How well do first-principles methods describe 3C-SiC?

Poisson's ratio
- calculated, OFR2: 0.161
- calculated, SevenNet-0 (machine-learned potential): 0.257
- calculated, PBE: 0.16
- calculated, PBEsol: 0.17
- calculated, MACE-MPA-0+D3(BJ) (machine-learned potential): 0.209
- calculated, r2SCAN0: 0.159
- calculated, SevenNet-l3i5+D3(BJ) (machine-learned potential): 0.25
- calculated, rev-vdW-DF2: 0.161
- calculated, non-SCC DFTB (tight binding): 0.143
- calculated, BEEF-vdW: 0.153
- calculated, PBE0: 0.163
- calculated, MEAM (force field): 0.261
- calculated, HSE06: 0.163
- calculated, LDA: 0.171
- expt.: 0.192 (β, ZnS type)
- expt.: 0.19 (β)
- expt.: 0.14 (3C (β))

Heat capacity at 300 K
- calculated, PET-OMAD-S (machine-learned potential): 27.46 J/(K mol SiC)
- calculated, r2SCAN, quasi-harmonic to first order, at constant pressure, with the electrons' part, if any: 26.8 J/(K mol SiC)
- calculated, r2SCAN: 26.64 J/(K mol SiC)
- calculated, PBE: 27.58 J/(K mol SiC)
- calculated, PBEsol: 27.3 J/(K mol SiC)
- expt.: 26.86 J/(mol K) (heat capacity, cubic, 298 K)

Cohesive energy
- calculated, the RPA on formation and cohesion (on r2SCAN's orbitals): 6.14 eV/atom
- calculated, r2SCAN: 6.44 eV/atom
- calculated, r2SCAN+rVV10: 6.59 eV/atom
- calculated, AFQMC on cohesion (with the RPA's size correction): 6.47 eV/atom
- calculated, AFQMC: 6.468 eV/atom
- calculated, PBE: 6.41 eV/atom
- calculated, diffusion Monte Carlo on cohesion (with LDA's fixed nodes): 6.48 eV/atom
- expt.: 1185 kJ/mol, or 6.141 eV per atom (zinc blende)
- expt.: 1227 kJ/mol, or 6.359 eV per atom (β, 0 K, from formation enthalpies)

Band gap
- calculated, GW (G₀W₀@PBEsol): 2.23 eV
- calculated, GAM: 1.96 eV
- calculated, mBJ: 2.35 eV
- calculated, HSE06: 2.25 eV
- calculated, GW (G₀W₀@r2SCAN): 2.57 eV
- calculated, MS2: 1.67 eV
- calculated, r2SCAN+SOC: 1.72 eV
- calculated, GW (G₀W₀@LDA): 2.27 eV
- calculated, r2SCANh: 2.28 eV
- calculated, r2SCAN: 1.73 eV
- calculated, LDA: 1.32 eV
- calculated, PBE0: 3.01 eV
- calculated, GW (G₀W₀@PBE): 2.22 eV
- calculated, PBE+D3(BJ): 1.36 eV
- expt.: 2.2 eV (3C, bulk)
- expt.: 2.3 eV (β (cubic, 3C))
- expt.: 2.36 eV (3C, approximate)

Entropy at 300 K
- calculated, PBEsol: 17.1 J/(K mol SiC)
- calculated, PBE: 17.26 J/(K mol SiC)
- calculated, PET-OMAD-S (machine-learned potential): 17.32 J/(K mol SiC)
- calculated, r2SCAN: 16.07 J/(K mol SiC)
- expt.: 16.61 J/(mol K) (standard entropy, cubic, beta, 298.15 K)
- expt.: 16.5 J/(mol K) (standard entropy, cubic, 298 K)

Electronic dielectric constant
- calculated, PBE0: 6.27
- calculated, r2SCANh: 6.28
- calculated, r2SCAN with independent particles and G0W0's gap, on the r2SCAN structure: 5.96
- calculated, AM05: 7.048
- calculated, HSE06, on the structure from r2SCANh: 6.37
- calculated, PBE+D3: 6.944
- calculated, r2SCAN with independent particles and r2SCAN's gap, on the r2SCAN structure: 6.54
- calculated, PBE: 7
- calculated, PBEsol: 7.057
- calculated, HSE06: 6.37
- calculated, r2SCAN shifted to the HSE06 gap: 6.12
- calculated, B3LYP: 6.19
- calculated, r2SCAN: 6.52
- calculated, LDA: 6.966
- expt.: 6.5 (3C)

C44
- calculated, r2SCANh: 266 GPa
- calculated, PET-OMat-S (machine-learned potential): 235.3 GPa
- calculated, PBEsol: 243.8 GPa
- calculated, MACE-MPA-0+D3(BJ) (machine-learned potential): 228.5 GPa
- calculated, PET-OMAD-S (machine-learned potential): 223.6 GPa
- calculated, PBEsol+D3: 243.7 GPa
- calculated, LDA: 250.5 GPa
- calculated, PBE: 240.5 GPa
- calculated, HSE06: 261 GPa
- calculated, r2SCAN: 263.1 GPa
- calculated, rVV10: 240 GPa
- calculated, LAK: 266 GPa
- calculated, SevenNet-l3i5 (machine-learned potential): 176 GPa
- calculated, PBE0: 261 GPa
- expt.: 256 GPa (zinc blende (3C, beta), quoted earlier experiment)
- expt.: 236 GPa
- expt.: 250 GPa (3C)

Longitudinal speed of sound
- calculated, SevenNet-l3i5+D3(BJ) (machine-learned potential): 10.75 km/s
- calculated, r2SCAN: 12.45 km/s
- calculated, vdW-DF2: 12 km/s
- calculated, SevenNet-0 (machine-learned potential): 10.72 km/s
- calculated, AM05: 12.09 km/s
- calculated, optB86b-vdW: 12.05 km/s
- calculated, PET-OMat-S (machine-learned potential): 12.01 km/s
- calculated, LDA: 12.2 km/s
- calculated, MS2: 12.4 km/s
- calculated, rSCAN: 12.45 km/s
- calculated, GFN1-xTB (tight binding): 11.46 km/s
- calculated, r2SCAN+D3: 12.5 km/s
- calculated, optB88-vdW: 12.18 km/s
- calculated, PBE: 12.07 km/s
- expt.: 11.2 km/s (cubic)

TO phonon
- calculated, LAK: 801 cm⁻¹
- calculated, HSE06: 810 cm⁻¹
- calculated, revPBE: 769 cm⁻¹
- calculated, LDA: 798 cm⁻¹
- calculated, PBE: 775 cm⁻¹
- calculated, OFR2: 785 cm⁻¹
- calculated, r2SCAN+D4: 805 cm⁻¹
- calculated, vdW-DF3-opt2: 781 cm⁻¹
- calculated, r2SCAN: 799 cm⁻¹
- calculated, PBE0: 811 cm⁻¹
- calculated, PBEsol: 787 cm⁻¹
- calculated, vdW-DF-cx: 783 cm⁻¹
- calculated, vdW-DF2: 749 cm⁻¹
- calculated, r2SCAN+rVV10: 801 cm⁻¹
- expt.: 796.2 cm⁻¹ (3C, zero-pressure intercept of fit to pressure data, Raman scattering)
- expt.: 796 cm⁻¹ (cubic)

LO phonon
- calculated, RPBE: 933 cm⁻¹
- calculated, B3LYP: 979 cm⁻¹
- calculated, r2SCAN+D4: 986 cm⁻¹
- calculated, LDA: 973 cm⁻¹
- calculated, HSEsol: 1003 cm⁻¹
- calculated, revPBE: 936 cm⁻¹
- calculated, r2SCAN+rVV10: 982 cm⁻¹
- calculated, HSE06: 995 cm⁻¹
- calculated, r2SCANh: 995 cm⁻¹
- calculated, PBE0: 998 cm⁻¹
- calculated, HSE06+D3: 1018 cm⁻¹
- calculated, PBE: 944 cm⁻¹
- calculated, PBEsol: 957 cm⁻¹
- calculated, r2SCAN: 976 cm⁻¹
- expt.: 971 cm⁻¹ (3C, single crystal, 298 K, Raman)
- expt.: 973.6 cm⁻¹ (3C, 6 K, Raman scattering)